First-principles data

Sc3Ir4Si4 (Immm), 193Ir Mössbauer spectrum by r²SCAN => isomer shift against Ir metal (Ir) 0.04 mm/s
FePd2Cu (P4/mmm, No. 123), uniaxially strained by +1.5% along [001] by PBEsol => lowest optical phonon at the zone centre (negative if imaginary) 107.1 cm⁻¹
VMoB3 (Cmcm, No. 63) by r²SCAN => unscreened plasma energy of free electrons 5.17 eV, least unscreened plasma energy over polarisations 4.19 eV, plasmonic quality −ε1/ε2 at 633 nm 0.35, sunlight absorbed by an opaque piece 36 %, daylight through a 10 nm film 26 %, width of hyperbolic range 0.00 eV
R-3 ZnPdF6(01-12) on R-3c Ga2O3(01-12) by r²SCAN+rVV10 => work of separation 1.01 J/m², shortest distance across 1.88 Å, interface dipole 2.23 eV
NaMg4Bi3 (R-3m, No. 166) by r²SCAN+rVV10 => mean electron mass 0.08 electron masses
Ru7Pt (Fmm2, No. 42), uniaxially strained by -1% along [010] by GFN1-xTB (tight binding) => energy relative to the unstrained cell 1.267 meV/atom, uniaxial stress, positive in tension -3.419 GPa
LiBaP (P-6m2, No. 187) by full matrix elements in PBEsol, on HSE06's bands => electron mobility from full matrix elements 130 cm²/(V s)
ordered Mg0.5Zn0.5PtO3 (R3, No. 146) by r²SCAN+D3(BJ) => mean electron mass 1.34 electron masses
InGa2Sb3 (Cc, No. 9), antimony-on-gallium antisite (Sb_Ga), 4a site (0.0, 0.42, -0.0), most favorable growth conditions for the defect by r²SCAN+rVV10 with HSE06 band edges => formation energy with Fermi level in mid gap 1.53 eV
PbTiO3/YGaO3 on LSAT(001) by a dielectric-dependent hybrid+SOC (remark: this method failed a lab check: barrier for electrons) => electron barrier from the first layer into the second 2.31 eV
cubic spinel Zn2GeO4 (Fd-3m) by r²SCAN => bulk modulus 195 GPa [observed: Zn2GeO4 (R-3): bulk modulus = 117.8 GPa (powder, 295 K, synchrotron X-ray diffraction in a diamond anvil cell)]
K2PbCeS4 (P2/m) by r²SCAN+rVV10 => mean Bader charge (K) 0.81 e, mean Bader charge (Pb) 1.06 e, mean Bader charge (Ce) 1.96 e, mean Bader charge (S) -1.16 e